Simulation summary

As measured, F2OV (phase not stated) has a density of 3.396 g/cm³ (293 K, pycnometry).
Q: What does r²SCAN+U give for F2OV [Pna2_1, orthorhombic]?
A: The crystal density is 3.42 g/cm3.

Q: What does HSE give for H2Si2Te [P2_1/m, monoclinic]?
A: The calculated Eg is 1.8 eV.

Task: estimate the r²SCAN+U result for Li5Fe3O8 (lithium iron oxide) [P1, triclinic].
Answer: largest atomic magnetic moment 3.81 Bohr magnetons, magnetisation μ0M 0.00 T and FM stabilisation energy against the most favourable competing order -19 meV per magnetic atom

Task: estimate the LDA result for a sheet of AlOCl [Pmmn] (2 layers).
Answer: energy of cleavage 0.2 J/m2

Q: What does HSE give for BiPdNbO5 (bismuth palladium niobium oxide) [Pm, monoclinic]?
A: The calculated minimum vertical gap between the valence and conduction bands is 2.74 eV.

Q: What does PBEsol+DMFT at 600 K, paramagnetic give for K2NiF5 (potassium nickel fluoride) [P4/mmm, tetragonal] (double counting: following, kelvin: 600)?
A: The band gap of the paramagnetic state from DMFT is 4.5 eV, the largest dynamically screened local magnetic moment along a single axis in the paramagnetic phase (DMFT) is 2.8 Bohr magnetons and the largest instantaneous local magnetic moment along one axis from DMFT is 2.84 Bohr magnetons.

Q: What does TASK give for Ra2SrBr6 [P-6]?
A: The calculated difference between the minimum direct gap and the fundamental gap with the TASK functional is 0.00 eV.

Q: What does SevenNet-l3i5 (machine-learned potential) give for hcp Mg [P63/mmc]?
A: The lowest optical phonon frequency at Γ (imaginary shown as negative) is 109.6 1/cm.

Q: What does GGA-PBEsol give for Ti2Cd intermetallic [I4/mmm, tetragonal] (+1.6% (001) biaxial strain, out-of-plane dimension fixed) (remark: without LO-TO splitting)?
A: The highest phonon wavenumber at q = 0 (without LO–TO splitting) is 265 1/cm.

Q: What does r²SCAN give for BN: monolayer hexagonal BN with 3 C added and 1 N removed, structure 1a25be?
A: The net change in energy since the start is -0.24 eV.

Q: What does PBE+D3(BJ) give for an ultrathin sheet of YInCl2 (yttrium indium chloride) [R3m, rhombohedral] (N = 2 layers)?
A: The energy of cleavage is 0.3 J/m2.

Experiment gives bulk GaAs0.5Sb0.5 (alloy, F-43m) a band gap of 0.81 eV.
Q: What does HSE give for the (11-20) surface of Ga2AsSb [P3m1] (8.5 Å film)?
A: The calculated smallest valence-to-conduction band gap at the same k-point is 1.707 eV.

Task: estimate the GGA-PBEsol result for C substituting for N (site 4 of 8) in GeSi2N4 [Pm] (12.5% C).
Answer: lattice parameter a 7.866 Å, lattice parameter b 3.005 Å, cell parameter along the c axis 7.776 Å, average distance from the dopant site to its 3 nearest neighbors 1.821 Å and change in average atomic volume 2.714 %

Task: estimate the HSE result for a sheet of CrOF.
Answer: calculated Eg 4.1 eV

Task: estimate the GGA-PBEsol result for HfNbC2 (hafnium niobium carbide) [P4/mmm, tetragonal].
Answer: C13 119.0 GPa, C33 632.3 GPa, C44 181.1 GPa, Hill-averaged Poisson ratio 0.210, longitudinal sound velocity vl (polycrystalline) 7.294 km/s and polycrystalline transverse sound velocity 4.420 km/s

Q: What does PBE+D3(BJ) give for Na2LiF3 (sodium lithium fluoride) [Immm, orthorhombic]?
A: The effective mass of electrons is 0.62 mₑ.

Q: What does HSE06@PBE give for Sn3SiC4 [P-43m]?
A: The calculated Eg is 2.4 eV.

Q: What does r²SCAN+rVV10 with independent particles and G0W0's gap, at long wavelengths give for Br4Cs2I2Sn [I4/mmm, tetragonal] (gap: G0W0, wavelength: 450, thickness: 500)?
A: The zero-frequency IPA refractive index n(0) is 1.89 and the static birefringence Δn (IPA) is 0.071.

Task: estimate the LDA result for Ba2CdIn [Fm-3m].
Answer: crystal density 6.08 g/cm3 and D(EF) 0.70 per eV per atom

Task: estimate the r²SCAN result for full-Heusler MnNi2Sn.
Answer: crystal density 8.86 g/cm3, cohesive energy of the solid 4.19 eV/atom and D(EF) 0.50 per eV per atom

Q: What does HSE give for antifluorite K2O?
A: The calculated Eg is 3.2 eV.

Q: What does GGA-PBEsol give for Sc2GaN3 [Immm]?
A: The effective mass of electrons is 0.36 mₑ.

Task: estimate the r²SCAN+U result for NiO [Fm-3m].
Answer: magnetisation μ0M 0.00 T and FM stabilisation energy against the most favourable competing order -110 meV per magnetic atom

Task: estimate the SevenNet-l3i5 (machine-learned potential) result for RhPtNiAl3 [P4mm].
Answer: lowest optical phonon frequency at Γ (imaginary shown as negative) 55.68 1/cm

Q: What does HSE give for Cl4K2O2Os [I4/mmm, tetragonal]?
A: The calculated minimum vertical gap between the valence and conduction bands is 3.22 eV.

Task: estimate the PBE+D3 result for an ultrathin sheet of SSb4SeTe4 [Pm, monoclinic] (N = 2 layers) (remark: doubtful).
Answer: VBM depth below vacuum 5.3 eV

Task: estimate the HSE result for AsO4V [I4_1md, tetragonal].
Answer: calculated Eg 1.5 eV

Q: What does r²SCAN+rVV10 give for TiSnF6 (titanium tin fluoride) [R-3, rhombohedral]?
A: The crystal density is 3.96 g/cm3 and the cohesive energy of the solid is 4.91 eV/atom.

Q: What does r²SCAN+D4 give for Cl2O2W [Cc, monoclinic]?
A: The net magnetization is 0.0 μB/atom.

Task: estimate the HSEsol result for LiPSi [Cmcm, orthorhombic].
Answer: volume per atom 17 A^3/atom

Task: estimate the r²SCAN result for VMoC (vanadium molybdenum carbide) [P3m1, trigonal].
Answer: enthalpy of formation -0.4 eV/atom

As measured, KPrS2 (R-3m) has a volume of 27.77 Å³/atom (302 K, diffraction).
Task: estimate the HSEsol result for KPrS2 (potassium praseodymium sulfide) [R-3m, rhombohedral].
Answer: volume per atom 28 A^3/atom